Computed values

monoclinic NaLiWO4 (space group Cc)
functional: r2SCAN
ΔEf: -2.35 eV atom⁻¹

tetragonal Cd3HgS4 (space group P-4m2)
functional: PET-OMAD-S (machine-learned potential)
c44: 24.41 GPa
isotropic Poisson ratio (VRH): 0.376
longitudinal wave speed cL in a polycrystal: 3.826 km s⁻¹
shear sound speed (polycrystalline): 1.704 km s⁻¹
θD from the mean sound velocity: 196.1 K

tetragonal Mg4Ni2GeO8 (space group I4/mmm)
functional: r2SCAN+U
largest altermagnetic band splitting: 0.58 eV
average altermagnetic spin splitting: 0.063 eV
altermagnetic (AM) stabilisation energy ΔE = min(E_non-AM) − min(EAM): 29.4 meV per magnetic atom

rhombohedral ScGaN2 (space group R-3m), same cell size and shape as ScInN2
functional: PBE
average electron effective mass: 0.55 mₑ

α-NiS, 10 GPa
functional: PBEsol
dilatation ΔV/V: -5.341 %

Ag4IBr4Cl (space group Cm)
functional: r2SCAN
atomic volume: 26.8 Å3/atom

trigonal CaAs2O6 (space group P-31m)
functional: r2SCAN with independent particles and HSE06's gap, at 589 nm
double refraction at 589 nm (if that is longer than the direct-gap wavelength): 0.057
refractive index n at 589 nm (below the direct band gap): 1.83

orthorhombic LiMgN
functional: r2SCAN
density: 2.43 g/cm3
ΔE vs. competing phases: -63 meV per atom
cohesive energy (E_coh): 3.47 eV atom⁻¹
experiment: LiMgN (antifluorite type): density = 2.41 g/cm³

layered perovskite Ca2Nb2O7 (space group P2_1)
functional: r2SCAN+rVV10
ΔEf: -3.25 eV atom⁻¹
experiment: formation enthalpy = -3346 kJ/mol (298.15 K)

NbRuCoAl (space group P4mm), (110) surface, 8.7 Å film
functional: r2SCAN
remark: doubtful
density of states within about 0.2 eV of the Fermi energy: 0.457 states/eV per atom

cubic RhAsS (space group P2_13)
functional: QSGW
calculated electronic band gap: 1.84 eV
experiment: RhAsS (phase not stated): band gap = 1.2 eV

LiMgHgIn (space group F-43m)
functional: r2SCAN
atomic volume: 20.0 Å3/atom

L12 TiPd3 (space group Pm-3m), -0.8% uniaxial strain along [001]
functional: r2SCAN
remark: doubtful
density of states within about 0.2 eV of the Fermi energy: 0.324 states/eV per atom

tetragonal KNaCl2 (space group P4/mmm)
functional: PBEsol
G_VRH: 11.77 GPa
Young's modulus E in the Hill approximation: 29.87 GPa
highest Γ-point phonon frequency of the simulation cell: 202.0 1/cm
energy relative to the composition-weighted average of NaCl and KCl in their Fm-3m forms: 42.35 meV per atom
isotropic Poisson ratio (VRH): 0.269
longitudinal wave speed cL in a polycrystal: 4.238 km s⁻¹

orthorhombic MgFe3O5 (space group Cmcm)
functional: r2SCAN+U
density: 5.04 g/cm3
ΔE vs. competing phases: 67 meV per atom

cubic Hf3TiN4 (space group Pm-3m), Zr dopant on a Ti site, sublattice concentration 1/4
functional: PBE
cell parameter a: 4.503 Å
mean dopant–neighbour distance over the 6 closest atoms: 2.306 Å
relative change in volume per atom: 1.144 %